Computed values

1. hexagonal Mg14YZr (P-6m2): r2SCAN cell volume per atom 23.4 A^3/atom
2. BaPt2Cu2 (I4/mmm): PBEsol cell volume per atom 19.2 A^3/atom
3. orthorhombic NSiY3 (Cmcm): r2SCAN cell volume per atom 20.9 A^3/atom
4. monoclinic Ba3CuIn2 (C2/c): r2SCAN cell volume per atom 38.4 A^3/atom
5. cubic MgRu2Sb (Fm-3m): r²SCAN+rVV10 cell volume per atom 15.1 A^3/atom
6. hexagonal HgPbTe2 (P63mc): WC cell volume per atom 39.7 A^3/atom
7. rhombohedral Ag3AuBa8 (R-3m): r²SCAN+rVV10 cell volume per atom 49.4 A^3/atom
8. rhombohedral Cd2S2Se3Zn3 (R3m), (11-20) in-plane biaxial strain of -1%: HSE06 cell volume per atom 23.8 A^3/atom
9. hexagonal C3PTi4 (P63/mmc): r2SCAN cell volume per atom 11.3 A^3/atom
10. tetragonal CrNScV2 (P4/mmm): r2SCAN (remark: doubtful: the cells may be in different spin or electronic states, so their differences needn't come from the stated change) cell volume per atom 12.7 A^3/atom
11. tetragonal FePt4Si3Y2 (P-4m2): r2SCAN cell volume per atom 17.2 A^3/atom
12. monoclinic ClILu2O2 (C2/m): r²SCAN+rVV10 cell volume per atom 22.2 A^3/atom
13. orthorhombic GeRhV (Pnma): r2SCAN cell volume per atom 14.6 A^3/atom
14. triclinic Bi23GaGe2O40 (P1): r²SCANh cell volume per atom 16.0 A^3/atom
15. orthorhombic CoIrMg (Imma): r2SCAN cell volume per atom 14.8 A^3/atom
16. monoclinic In2Na2S6Si (Cc): PBEsol cell volume per atom 24.8 A^3/atom; vs measured: volume 24.43 Å³/atom (293 K, diffraction)
17. tetragonal HfRu3Ta2 (P4/mmm): r2SCAN cell volume per atom 16.1 A^3/atom
18. rhombohedral AlBN2 (R3m), (0001) in-plane biaxial strain of +3%: SOGGA11 cell volume per atom 8.5 A^3/atom
19. monoclinic At2Cl3Tl5 (C2/m): r²SCAN+rVV10 cell volume per atom 37.0 A^3/atom
20. trigonal As4In6PSb (P3m1): PET-OMAD-S (machine-learned potential) cell volume per atom 28.8 A^3/atom
21. Ag2Sb (Fm-3m): HSE06 cell volume per atom 23.4 A^3/atom
22. tetragonal magnesium telluride (P42/mnm): r²SCAN+rVV10 cell volume per atom 34.8 A^3/atom; vs measured: MgTe (P63mc): volume 32.42 Å³/atom (diffraction)
23. trigonal AlIn5P4Sb2 (P3m1), +1.5% uniaxial strain parallel to [1-100]: r2SCAN cell volume per atom 27.9 A^3/atom
24. Y2CBr2 (R-3m): r²SCAN+rVV10 cell volume per atom 23.6 A^3/atom